First-principles data

| Crystal | Space group | Theory | Volume [Å^3/atom] | expt. |
|---|---|---|---|---|
| monoclinic CdMnV2O7 | C2 | r2SCAN+U | 13.4 | - |
| tetragonal MoFe2Pt | I-4m2 | r²SCAN | 13.6 | - |
| cubic RuCuIr2 | Fm-3m | r²SCAN | 14.0 | - |
| B35 iron germanide | - | r²SCAN | 14.7 | FeGe (P213): volume 12.89 Å³/atom (diffraction) |
| trigonal LiLaZn2Ge2 | P-3m1 | r²SCAN | 19.0 | - |
| hexagonal LiSnAs | P63mc | GGA-PBEsol | 21.7 | - |
| C10H16O2 | Cc | r2SCAN+rVV10 | 7.5 | - |
| cubic GaAl3As4 | P-43m | r²SCAN | 22.8 | - |
| hcp scandium | - | r²SCAN | 24.9 | volume 25.00 Å³/atom (diffraction) |
| monoclinic AgCuReCl6 | P21 | optB86b-vdW | 22.5 | - |
| cubic LuPd2Sn | Fm-3m | r²SCAN | 18.5 | volume 18.34 Å³/atom (diffraction) |
| AsSe2 | C2 | r2SCAN+D3(BJ) | 26.4 | - |